compound & symmetry & system & functional & remark & result & experiment \\
\hline
CaV$_2$O$_6$ & C2/c & - & r²SCAN & without LO-TO splitting & highest zone-center phonon 987 cm⁻¹ & CaV2O6 (C2/m): highest zone-centre phonon = 958 cm⁻¹ (powder, Raman spectroscopy) \\
AgMn$_4$Se$_8$ & F$\bar{4}$3m & - & r²SCAN & - & electrons per atom (filled shells, Ag 4d) 9.7; band centre from the Fermi level (filled shells, Ag 4d) -4.30 eV; electrons per atom (filled shells, Mn 3d) 5.3; band centre from the Fermi level (filled shells, Mn 3d) -3.68 eV; electrons per atom (filled shells, Se 4p) 4.6; band centre from the Fermi level (filled shells, Se 4p) -3.23 eV & - \\
MgHfZn$_6$ & Amm2 & - & r²SCAN & - & states at the Fermi level per eV per atom of its element (Hf 5d) 1.11; states at the Fermi level per eV per atom of its element (Zn 3d) 0.009 & - \\
HfZr$_2$PbO$_8$ & I$\bar{4}$2m & at 7.5 GPa & r²SCAN & - & lowest optical phonon at the zone centre (negative if imaginary) 60.77 cm⁻¹; mean electronic relative permittivity 5.377; long-wavelength refractive index (mean over directions) 2.319; birefringence (extraordinary less ordinary index) -0.134 & - \\
YSb(100) [Fm$\bar{3}$m]/SnO(001) [P4/nmm] junction & - & - & r2SCAN+rVV10 & this method failed a lab check: work of separation & work of separation 0.33 J/m² & - \\
InGa$_2$As$_3$ & Cc & - & r2SCAN+rVV10 & - & vibrational free energy (50 K) 31 meV/atom; vibrational free energy (100 K) 27 meV/atom; vibrational free energy (200 K) 7 meV/atom; vibrational free energy (298 K) -24 meV/atom; vibrational free energy (600 K) -160 meV/atom; vibrational free energy (1000 K) -400 meV/atom & - \\
75HfO$_2$·25Al$_2$O$_3$ glass & - & - & r2SCAN+rVV10 & a learned potential made the glass & harmonic heat capacity (100 K) 0.127 J/(g K); harmonic heat capacity (150 K) 0.199 J/(g K); harmonic heat capacity (200 K) 0.259 J/(g K); harmonic heat capacity (250 K) 0.306 J/(g K); harmonic heat capacity (300 K) 0.341 J/(g K); harmonic heat capacity (400 K) 0.388 J/(g K) & - \\
1L-WSe$_2$/HfTe$_2$ interface & - & - & r2SCAN+rVV10 with HSE06 band edges & this method failed a lab check: a barrier's change between two contacts, against spectra & electron barrier 1.336 eV; hole barrier 0.413 eV & - \\
Sc$_6$MoO$_{12}$ & R$\bar{3}$ & $\mathrm{Sc_{i}}$ center & HSE & further charges may be stable & transition level above valence band (+3/+2) 2.91 eV; transition level below conduction band (+3/+2) 0.89 eV; transition level above valence band (+2/+1) 3.60 eV; transition level below conduction band (+2/+1) 0.19 eV & - \\
Mn & I$\bar{4}$3m & - & r²SCAN & - & formation energy 0.12 eV per atom & Mn (β, P4332): formation enthalpy = 2 kJ/mol (298 K) \\
Ni$_2$CoSb & P4/mmm & - & r²SCAN & - & bulk modulus 179 GPa & - \\
LiTiON & Pmmn & - & r2SCAN+SOC & - & valence spin splitting 0.00 meV; valence spin splitting coefficient α 0.00 eV Å; conduction spin splitting 0.00 meV; conduction spin splitting coefficient α 0.00 eV Å & - \\